{"formula": "C15b Laves phase MgCu4Sn", "case": "+2% equibiaxial strain in (001)", "xc": "HSEsol", "remark": "without LO-TO splitting", "highest Γ-point phonon frequency [cm-1]": 297}
{"formula": "Ca2C (calcium carbide)", "sg": "Fm-3m, no. 225", "xc": "PBEsol+SOC", "remark": "without LO-TO splitting", "highest Γ-point phonon frequency [cm-1]": 258}
{"formula": "Ga2AlPAs2", "sg": "Imm2, no. 44", "case": "-3% equibiaxial strain in (010)", "xc": "DFT-PBEsol", "remark": "without LO-TO splitting", "highest Γ-point phonon frequency [cm-1]": 432}
{"formula": "SiSe2", "sg": "I-42d, no. 122", "case": "at 6 GPa", "xc": "PET-OMAD-S (machine-learned potential)", "remark": "without LO-TO splitting", "highest Γ-point phonon frequency [cm-1]": 455, "expt.": "SiSe2 (bulk chain structure of edge-sharing tetrahedra, Ibam) at ambient pressure: highest zone-centre phonon 515 cm⁻¹ (Raman)"}
{"formula": "C4H6FO6Tb", "sg": "C2/m, no. 12", "xc": "r2SCAN+rVV10", "remark": "has imaginary modes; without LO-TO splitting", "highest Γ-point phonon frequency [cm-1]": 3520}
{"formula": "Zr3S4Te2", "sg": "P3m1, no. 156", "case": "-3% equibiaxial strain in (0001)", "xc": "r2SCAN+D3(BJ)", "remark": "without LO-TO splitting", "highest Γ-point phonon frequency [cm-1]": 353}
{"formula": "CsAgC2 (cesium silver carbide)", "sg": "P42/mmc, no. 131", "xc": "DFT-r2SCAN", "remark": "without LO-TO splitting", "highest Γ-point phonon frequency [cm-1]": 2017, "expt.": "highest zone-centre phonon 1965 cm⁻¹ (powder, Raman)"}
{"formula": "FrKCl2 (francium potassium chloride)", "sg": "R-3m, no. 166", "xc": "DFT-PBEsol", "remark": "without LO-TO splitting", "highest Γ-point phonon frequency [cm-1]": 142}
{"formula": "BeZn3SeTeS2", "sg": "Pmm2, no. 25", "xc": "DFT-r2SCAN", "remark": "without LO-TO splitting", "highest Γ-point phonon frequency [cm-1]": 497}
{"formula": "SrAgO2", "sg": "C2/m", "xc": "DFT-r2SCAN", "remark": "without LO-TO splitting", "highest Γ-point phonon frequency [cm-1]": 515}
{"formula": "TiV3O9 (titanium vanadium oxide)", "sg": "Cc, no. 9", "xc": "r2SCAN+U", "remark": "without LO-TO splitting", "highest Γ-point phonon frequency [cm-1]": 1009}
{"formula": "CaAu2In2", "sg": "I4/mmm", "xc": "DFT-PBEsol", "remark": "without LO-TO splitting", "highest Γ-point phonon frequency [cm-1]": 158}
{"formula": "Pb3ZnSTe3", "sg": "R3m, no. 160", "case": "with the lattice vectors of Pb3CdSTe3", "xc": "PET-MAD-S 1.6 (machine-learned potential)", "remark": "doubtful: the cells may differ in a second way, such as a distortion that only some of them made, so their differences needn't come from the stated change; without LO-TO splitting", "highest Γ-point phonon frequency [cm-1]": 189}
{"formula": "Ba2GaMoO6", "sg": "I4/mmm", "xc": "r2SCAN+U", "remark": "without LO-TO splitting", "highest Γ-point phonon frequency [cm-1]": 770}
{"formula": "CdZn4S5 (cadmium zinc sulfide)", "sg": "R3m, no. 160", "xc": "DFT-r2SCAN", "remark": "without LO-TO splitting", "highest Γ-point phonon frequency [cm-1]": 346}
{"formula": "CoTi(PO4)2", "sg": "P-1, no. 2", "xc": "r2SCAN+U", "remark": "without LO-TO splitting", "highest Γ-point phonon frequency [cm-1]": 1262}